First-principles data

Compound; Symmetry; Case; Functional; Result; measured
FeSiO3; P21/c; -; r2SCAN+U; volume per atom 11.0 Å^3/atom; FeSiO3 (Pbca): volume = 10.94 Å³/atom (diffraction)
ZnAuAgZr; F4̄3m; -; DFT-r2SCAN; computed band gap in the presence of spin-orbit coupling 0.00 eV; -
Fe₆Zn₂S₁₁; C2; -; DFT-HSE06; computed band gap E_g 2.05 eV; -
Cd₃Sb₂O₈; I4₁/a; -; DFT-r2SCAN; "shear modulus 52 GPa; Young's modulus of elasticity 141 GPa"; -
LiBa3CeMgCd4As7; Pm; -; DFT-r2SCAN; computed minimum vertical gap between the valence and conduction bands 0.31 eV; -
rubidium hexafluororuthenate(V); R3̄m; -; PBEsol0; volume per atom 16.2 Å^3/atom; -
InAlSe3; Cmc21; at 600 K; r2SCAN+rVV10; "wavenumber below which vibrational modes carry 50% of the heat current 29 cm-1; wavenumber below which vibrational modes carry 90% of the heat current 102 cm-1"; -
BiY₂Se; P6₃/mmc; compare: mixture; RPBE against the same mixture relaxed again; RPBE formation energy with respect to the mixture of competing phases 25 meV per atom; -
SrRu4Sb12; Im-3; neutral Ru vacancy, Ru-rich; DFT-r2SCAN; formation energy E_f 1.84 eV; -
LiMnPuO6; P-31c; -; r2SCAN+U; "average QTAIM charge of Li 0.93 e; average QTAIM charge of Mn 1.98 e; average QTAIM charge of Pu 2.74 e; average QTAIM charge of O -0.94 e"; -
Ca₃LiCs₄Br₁₂; Im3̄m; -; r2SCAN+rVV10; ΔH_f -2.03 eV atom⁻¹; -
SFWO; P1̄; -; r2SCAN+U; "ΔE_hull 0.0 meV per atom; mass density 6.70 g/cm^3"; -
WMn₂Ba₃O₉; P3̄m1; Mg incorporated on the Mn sublattice (Mg_{Mn}), on 1 of 4 sublattice sites; DFT-r2SCAN; "computed largest E_g near the Fermi energy 0.286 eV; computed energy of the lowest unoccupied state relative to the highest occupied state 0.286 eV"; -
Pr3Tl5; Cmcm; -; DFT-r2SCAN; "Pr 5d partial density of states at the Fermi level per eV per Pr atom 0.82; Tl 6s partial density of states at the Fermi level per eV per Tl atom 0.028; Tl 6p partial density of states at the Fermi level per eV per Tl atom 0.31"; -
Zn₂PtHf; Fm3̄m; (211) face; DFT-r2SCAN; vacuum work function 4.25 eV; -
Cu₂AgCsS₂; C2/m; -; r2SCAN+rVV10; "average QTAIM charge of Cs 0.82 e; average QTAIM charge of Ag 0.21 e; average QTAIM charge of Cu 0.32 e; average QTAIM charge of S -0.83 e"; -